DFT results

Crystal & Symmetry & System & Functional & Remark & Result & experiment \\
\hline
AcFeCoB2 & I-4m2 & - & DFT (r2SCAN) & - & C_abs/V of a small sphere in water (400–700 nm) 17 μm²/μm³; C_abs/V of a small sphere in water (700–1350 nm) 5.9 μm²/μm³ & - \\
La₂MnSb₄ & P-4m2 & - & r²SCAN+rVV10 & - & mean net atomic charge of La from Bader analysis 1.52 e; mean net atomic charge of Mn from Bader analysis 0.52 e; mean net atomic charge of Sb from Bader analysis -0.89 e & - \\
Ag₂GaBO₄ & I-4 & - & r²SCAN+SOC & - & valence-band spin splitting 42 meV; spin splitting ΔCB 0.00 meV & - \\
Ba₂SrMg₂In₂ & R-3m & - & DFT (r2SCAN) & - & distance to the convex hull 44 meV per atom; cohesive energy 2.37 eV atom⁻¹; density 4.32 g/cm^3 & - \\
Be₃SiAs₂Se₂ & P-4m2 & - & DFT (r2SCAN) & - & shear modulus of elasticity 60 GPa; tensile modulus 145 GPa & - \\
CuCrO₄ & Imma & - & r²SCAN+rVV10 & - & elastic tensor component C44 12.2 GPa; elastic tensor component C55 43.3 GPa; elastic tensor component C66 35.3 GPa & - \\
CaAl₄O₇ & Pmn2₁ & - & DFT (r2SCAN) & elastically unstable & density 2.71 g/cm^3 & CaAl4O7 (C2/c): density 2.9 g/cm³ (specific gravity) \\
alpha-Tb₂S₃ & - & calculated at 600 K & DFT (r2SCAN) & - & cubic anharmonicity of the forces at classical thermal amplitudes as a percentage of the harmonic term 22; 4ph percentage of the scattering rate of heat-carrying modes 12; Wigner coherence term as a percentage of total κL 20 & - \\
SrSi₂ & P6₃/mmc & - & PET-OMat-S (machine-learned potential) & - & Debye temperature (elastic) 333.0 K & SrSi2 (P4332): Debye temperature 380 K (polycrystal, from elastic constants, quoted from Hashimoto et al.) \\
K₂LiCoH₆ & P-3m1 & - & DFT (r2SCAN) & - & Vzz(H) 0.94 ×10²¹ V/m²; EFG asymmetry parameter η at the H site 0.20; H quadrupolar coupling magnitude 0.065 MHz; highest nuclear quadrupole resonance frequency of hydrogen 0.052 MHz & - \\
orthorhombic GdAlO₃(110) with a hexagonal Mg(10-10) overlayer & - & - & r²SCAN+rVV10 & - & smallest cross-interface atomic separation 2.03 angstrom; dipole potential step across the interface 0.929 eV & - \\
antifluorite Na2S & Fm-3m & - & revPBE & - & C33 50.2 GPa; C44 16.1 GPa; C66 16.1 GPa & C44 21.3 GPa (antifluorite) \\
BaCaPH & P6₃mc & - & DFT-PBEsol & without LO-TO splitting & highest phonon wavenumber at q = 0 (without LO–TO splitting) 804 cm⁻¹ & - \\
RhTeCl & C2/m & - & GW (G₀W₀@r²SCAN) & - & calculated minimum direct band gap 1.53 eV; quasiparticle renormalization factor Z at the VBM 0.72; QP renormalization factor Z_CBM 0.74; calculated band gap with SOC 1.45 eV; calculated Eg^dir (with SOC) 1.51 eV & band gap 0.7 eV (295 K, transmission EELS excitation onset) \\
melt-quenched amorphous HfO₂ & - & Cl in an interstitial position (Clᵢ), mean across sites & hybrid DFT (HSE06) & this method failed its lab check; a learned potential made the glass & effective Hubbard U in charge state 0 -0.91 eV & - \\
Ca₂Sc₂Si₂O & I4/mmm & - & DFT (r2SCAN) & - & elastic tensor component C11 167 GPa; elastic tensor component C12 53.5 GPa; elastic tensor component C13 31.5 GPa; elastic tensor component C33 120 GPa; elastic tensor component C44 44.8 GPa; elastic tensor component C66 80.3 GPa & - \\